According to r2SCAN+rVV10 shifted to the HSE06 gap, LuSeCl (space group Pmmn, No. 59) has a refractive index at 589 nm (along a) of 2.28, a refractive index at 589 nm (along b) of 2.47 and a refractive index at 589 nm (along c) of 2.16. At the r2SCAN+rVV10 shifted to the HSE06 gap level, PbTlSCl (space group P3m1, No. 156) shows a refractive index at 589 nm (across c) of 2.85 and a refractive index at 589 nm (along c) of 2.91. At the r2SCAN shifted to the HSE06 gap level, TiCr₂Li₃Se₆ (space group C2/m, No. 12) shows a refractive index at 589 nm (at 32° from c) of 2.72, a refractive index at 589 nm (at 13° from a) of 3.10 and a refractive index at 589 nm (along b) of 3.38. According to r2SCAN shifted to the HSE06 gap, K4ZrO4 (space group P-1) has a refractive index at 589 nm (at 22° from b) of 1.67, a refractive index at 589 nm (at 37° from c) of 1.68 and a refractive index at 589 nm (at 30° from a) of 1.69. According to r2SCAN+rVV10 shifted to the HSE06 gap, C₃₈H₃₂As₂ (space group C2, No. 5) has a refractive index at 589 nm (along b) of 1.83, a refractive index at 589 nm (nearly perpendicular to the ab plane) of 1.83 and a refractive index at 589 nm (at 10° from a) of 1.92. According to r2SCAN shifted to the HSE06 gap, sodium cyanate (space group R3m, No. 160) has a refractive index at 589 nm (across c) of 1.40 and a refractive index at 589 nm (along c) of 1.85. Experimentally, it has a refractive index of 1.39 (powder, at 589 nm, in the basal plane, grain immersion) and a refractive index of 1.627 (F5_1 type, at 589 nm, along c). At the r2SCAN shifted to the HSE06 gap level, Na6Be2O5 (space group P42/mnm) shows a refractive index at 589 nm (across c) of 1.60 and a refractive index at 589 nm (along c) of 1.59. At the r2SCAN shifted to the HSE06 gap level, sodium dichromate(VI) (space group P-1, No. 2) shows a refractive index at 589 nm (at 29° from c) of 1.96, a refractive index at 589 nm (at 17° from b) of 2.06 and a refractive index at 589 nm (at 23° from a) of 2.09.